According to r2SCAN+rVV10, BaSrZn2Bi4 (space group I4mm) has an E_form of -0.6 eV/atom.
At the r2SCAN+rVV10 with HSE06 band edges level, a C_{As} center in strontium arsenide (SrAs) (space group #189) (crystallographic site 2e at (0, 0, 0.3), synthesis conditions most favoring the defect) shows a formation energy for EF in the middle of the band gap of 3.61 eV.
At the r2SCAN meta-GGA level, calcium gold antimonide (CaAu₄Sb) (space group #216) shows a Fermi-level DOS including spin-orbit effects of 0.42 per eV per atom.
According to WC, cadmium manganese phosphide (CdMnP) (space group #129) has a net spin moment of 1.1 μB per atom.
According to r2SCAN meta-GGA, zirconium vanadium molybdenum nitride (Zr₂VMo₅N₃) (space group #123) has a maximum atomic magnetic moment μ_max of 1.36 μ_B, a magnetization of 0.00 T, a magnitude of the spin polarization at the Fermi level of 0.00 % and a ferromagnetic stabilization energy relative to the lowest competing magnetic order of -36 meV per magnetic atom.
According to HSE06 hybrid DFT, B1 MgSe has a computed E_gap of 2.6 eV. When MgSe (zincblende, F-43m) is measured, the band gap is 4.0 eV.
According to r2SCAN meta-GGA, sodium indium zirconium fluoride (NaInZrF₆) (space group #149) (at the lattice parameters of NaInTiF₆) has a lowest zone-center optical phonon frequency (negative if imaginary) of 13.38 cm^-1, a mean high-frequency relative permittivity of 2.491, an orientationally averaged refractive index in the long-wavelength limit of 1.578 and a birefringence (ne − no) of 0.030.
According to r2SCAN+rVV10 shifted to the HSE06 gap, WMo₃Se₂S₆ (space group #187) has a computed excess of the optical onset over the energy gap of 0.80 eV, a lowest photon energy with direct absorption coefficient α_dir ≥ 10 μm⁻¹ of 2.14 eV and an ideal solar conversion efficiency of a 0.5 micron thick PV cell without phonon-assisted absorption of 13.7 %.
At the r2SCAN + SOC level, ScTi2Fe9 (space group R-3m) shows a spin-only magnetisation of 1.26 T.
According to DFT-LDA, potassium copper gold bromide (K₂CuAuBr₆) (space group #139) (at the lattice parameters of K₂CuAuCl₆) has a computed E_gap of 0.0 eV.
At the r2SCAN shifted to the HSE06 gap level, scandium vanadium oxide (ScVO₄) (space group #12) shows a RI at 589 nm (21° from the c axis) of 2.15, an index of refraction at 37° to the a-axis for a wavelength of 589 nm of 2.31 and a refractive index along the b axis at 589 nm of 2.36.
At the r2SCAN+U level, CoP₄O₁₂ (space group #2) shows a conduction-band effective mass of 28.00 m0.
At the r2SCAN + SOC level, negative charge carriers (e⁻) in Ruddlesden-Popper Ba₄Zr₃S₁₀ (space group #139) (remark: The undoped crystal's own electrons and holes change the coefficient by 10 μV/K or more up to 10¹⁸ per cm³ at 900 K, and the second set's often at heavier doping and lower temperature too. Those values hang on the gap, and on giving electrons and holes the same relaxation time. r2SCAN usually makes a gap too narrow. HSE06 gives these bands a gap of 1.18 eV) shows a thermoelectric power (TEP) at 900 K with doping of 1e+18 per cubic centimetre of -368 μV K⁻¹, a thermoelectric power (TEP) at 900 K with doping of 1e+19 per cubic centimetre of -343 μV K⁻¹ and a thermoelectric power (TEP) at 900 K with doping of 1e+20 per cubic centimetre of -163 μV K⁻¹.
According to r2SCAN meta-GGA, Ba₅AgZn₄ intermetallic (space group #123) has a shear modulus G of 14.8 GPa, a Young's modulus E of 36.5 GPa, a Poisson ratio of 0.24, a crystal density of 5.15 g/cm3, a bulk modulus B of 23.0 GPa and an elastic anisotropy (universal index) of 0.05.
At the r2SCAN meta-GGA level, zinc beryllium oxide (Zn₃BeO₄) (space group #121) shows an unsigned quadrupole coupling constant (QCC) of O of 0.339 MHz and a frequency of the uppermost O NQR line of 0.091 MHz.
At the r2SCAN meta-GGA level, Ag₅(PO₄)Te (space group #129) shows an electron density-of-states effective mass of 0.30 m0, an effective density of states for electrons at room temperature of 4e+18 cm^-3, an energy difference between the first and second conduction bands of 1.35 eV, an effective mass of a hole (m*h) of 0.52 m0, a hole DOS effective mass of 1.5 m0 and a valence-band effective DOS at room temperature of 4.8e+19 cm^-3.
At the GW (G₀W₀@r2SCAN) level, CdSb₂O₆ (space group #162) shows a computed lowest direct bandgap of 4.35 eV, a QP renormalization factor Z_VBM of 0.77, a quasiparticle renormalization factor Z at the CBM of 0.84, a computed band gap with SOC of 4.06 eV and a computed direct band gap with SOC of 4.36 eV. As measured, it has an optical gap of 3.48 eV (at an unstated temperature, from a diffuse-reflectance Tauc plot, on a powder).
At the HSE06 hybrid DFT level, AuS₂Br (space group #20) shows a computed lowest direct bandgap of 1.49 eV, a computed band gap with SOC of 1.41 eV and a computed direct band gap with SOC of 1.45 eV.
At the r2SCAN meta-GGA level, barium copper arsenide (BaCu₄As₂) (space group #166) shows a Bader partial charge averaged over Ba sites of 1.23 e, a Bader partial charge averaged over Cu sites of 0.13 e and a Bader partial charge averaged over As sites of -0.87 e.
At the r2SCAN+rVV10 level, TaN(100) (Fm3̄m) with a SrNb₄O₆(001) (P4/mmm) overlayer shows a work of separation W_sep of 1.26 J/m², a minimum distance across the interface d_min of 2.37 Å and a work function of the film minus that of the substrate of -0.183 eV.
According to r2SCAN meta-GGA, calcium aluminum niobium oxide (Ca₂AlNbO₆) (space group #87) has a crystal density of 4.43 g/cm3.
According to DFT (PBEsol), zinc mercury sulfide (ZnHg₂S₃) (space group #9) has a lowest zone-center optical phonon frequency (negative if imaginary) of 26.09 cm^-1.
At the r2SCAN meta-GGA level, the (101̄1) surface plane of BaSr₇MnTi₇O₂₄ (space group #160) (remark: may be polar) shows an E_surf of 1.2 J/m².
According to r2SCAN+rVV10, CaGa₄O₇(100) (C2/c) with a Cr₃Si(111) (Pm3̄n) overlayer has a minimum distance across the interface d_min of 1.85 Å and an interfacial dipole shift of -0.36 eV.